Ga₁₉Se₈₁ glass
functional: r2SCAN+rVV10
remark: a learned potential made the glass; this method failed its lab check; its conductivities tend to be low
Allen-Feldman thermal conductivity at 300 K: 0.149 W/(m K)
thermal diffusivity at 300 K: 0.110 mm²/s

monoclinic Ag₂ZnSiSe₂S₂ (space group C2, monoclinic)
functional: Boltzmann equation in r2SCAN
share of the lattice thermal conductivity that is tunnelling between modes at 300 K by the Boltzmann equation in r2SCAN: 22.12 %
ratio of the lattice thermal conductivity in r2SCAN at 300 K in the best direction to that in the worst: 1.28
lattice thermal conductivity in r2SCAN at 300 K in the worst direction: 0.59 W/(m K)
mean width of the phonons, as a share of their frequency, in r2SCAN at 300 K: 7.0 %
mean lattice thermal conductivity at 300 K by the Boltzmann equation in r2SCAN: 0.67 W/(m K)

tetragonal FeGe₂ (iron digermanide) (space group P4/mmm, tetragonal), antiferromagnetic order between adjacent (110) planes
functional: DFT (r2SCAN)
volume: 15.1 Å³ per atom

monoclinic LaY₃S₆ (space group P2₁/m, monoclinic), electrons in the conduction band
functional: r2SCAN+SOC
Seebeck coefficient at 600 K (doping 1e+18 per cm³): -554 μV/K
Seebeck coefficient at 600 K (doping 1e+19 per cm³): -357 μV/K
Seebeck coefficient at 600 K (doping 1e+20 per cm³): -168 μV/K
Seebeck coefficient at 600 K (doping 1e+21 per cm³): -38 μV/K

orthorhombic La₄O₄Se₂S (space group Amm2, orthorhombic), (100) face, terminated by a half-occupied layer of LaO over Se, from the bulk band edges
functional: DFT (r2SCAN)
surface ionization energy: 4.75 eV

Rb2TeI6 (space group Fm-3m), on the r2SCAN+rVV10 structure
functional: GLLB-SC
calculated band gap: 2.09 eV
expt.: Rb2TeI6 (P4/mnc): optical gap 1.46 eV (300 K, diffuse reflectance)

monoclinic NaLi₆Pb₈Cl₂₄ (space group C2, monoclinic)
functional: hybrid DFT (HSE06)
net moment: 0.00 μB per atom

rhombohedral Gd₂MgCoO₆ (space group R3̄, rhombohedral)
functional: r2SCAN+U
mean electron mass: 15.00 electron masses

Rb2NpPuS4 (space group P2/m)
functional: r2SCAN+rVV10
nearest neighbours (Np–S): 2.82 Å
nearest neighbours (Pu–S): 2.82 Å
nearest neighbours (Rb–S): 3.33 Å

hexagonal WO₃ (tungstic oxide) (space group P6₃cm, hexagonal)
functional: DFT (r2SCAN)
electron mass (in the ab plane): 3.3 m_e
electron mass (along c): 0.37 m_e
expt.: WO3 (P21/c): electron mass 0.9 m_e (298 K, approximate value)

rhombohedral Ca₄MgSe₅ (space group R3̄m, rhombohedral), electrons in the conduction band
functional: r2SCAN+SOC
Seebeck coefficient at 300 K (doping 1e+18 per cm³): -505 μV/K
Seebeck coefficient at 300 K (doping 1e+19 per cm³): -309 μV/K
Seebeck coefficient at 300 K (doping 1e+20 per cm³): -131 μV/K
Seebeck coefficient at 300 K (doping 1e+21 per cm³): -26 μV/K

monoclinic Sr₂CuAg₂ (space group C2/m, monoclinic)
functional: DFT (r2SCAN)
bulk modulus: 35 GPa

Ca12Co7ScO24 (space group C2)
functional: r2SCAN+U
volume: 11.3 Å³ per atom

tetragonal InAlTe₂ (space group I4/mcm, tetragonal)
functional: r2SCAN+rVV10
remark: has imaginary modes
most imaginary phonon frequency: -33 cm-1

tetragonal AuF₂ (gold(II) fluoride) (space group I4/mcm, tetragonal)
functional: DFT (r2SCAN)
energy of formation: -0.96 eV per atom

La2(SO4)3 (space group R-3c)
functional: DFT (r2SCAN)
hole mass (in the ab plane): 10 m_e
hole mass (along c): 8.5 m_e

BaAu2SnS4 (space group C2221), Au vacancy
functional: r2SCAN+rVV10 with HSE06 band edges
remark: further charges may be stable
transition level above valence band (0/-1): 0.31 eV
transition level below conduction band (0/-1): 1.17 eV

monoclinic Mg(BF₄)F (space group C2/c, monoclinic)
functional: DFT (r2SCAN)
gap slope with pressure: 94.7 meV/GPa
calculated gap slope with log volume: -2.38 eV
calculated least direct gap slope with log volume: -2.26 eV
hydrostatic bulk modulus: 25.1 GPa

tetragonal Zn₂Sb₃As (space group P4₁, tetragonal), temperature: 900, bands: hse06, carriers: electrons, doping: 19
functional: AMSET without the carriers' screening of phonons (r2SCAN's bands fitted to HSE06's, with spin-orbit coupling)
rate at which polar phonons scatter electrons in the pure crystal at 900 K: 12.5 per ps
Seebeck coefficient with 10¹⁹ electrons per cm³ at 900 K by AMSET: -199 μV/K

rhombohedral Ti₂GaC (space group R3m, rhombohedral)
functional: r2SCAN+SOC
volume: 13.6 Å³ per atom

tetragonal BaPd₂As₂ (space group P4/mmm, tetragonal)
functional: r2SCAN+SOC
remark: The undoped crystal's own electrons and holes change the coefficient by 10 μV/K or more up to 10²¹ per cm³ at 300 K, up to 10²¹ at 600 K and up to 10²¹ at 900 K, and the second set's often at heavier doping and lower temperature too. Those values, of which some even have their sign reversed, hang on the overlap, and on giving electrons and holes the same relaxation time. r2SCAN can close a real gap
undoped Seebeck coefficient (300 K): -8 μV/K
undoped Seebeck coefficient (600 K): -12 μV/K
undoped Seebeck coefficient (900 K): -16 μV/K

hexagonal Ag₂HfF₆ (space group P6̄2m, hexagonal), S_F, 3g position, fractional coordinates 0.66, 0, 0.5, growth environment where the defect forms most readily
functional: r2SCAN with HSE06 band edges
formation energy with Fermi level at valence band top (charge 0): 3.27 eV
formation energy with Fermi level at valence band top (charge -1): 5.81 eV

β-Al₀.₇₅Ga₁.₂₅O₃–β-Ga₂O₃ heterointerface on β-Al₁.₂₅In₀.₅Ga₀.₂₅O₃(001)
functional: a dielectric-dependent hybrid+SOC
electron barrier from the first layer into the second: -0.617 eV
calculated first layer's gap: 5.61 eV
calculated second layer's gap: 4.97 eV

trigonal zirconium(IV) molybdate (space group P3̄1c, trigonal)
functional: r2SCAN+rVV10
electron mass (in the ab plane): 0.72 m_e
electron mass (along c): 5.9 m_e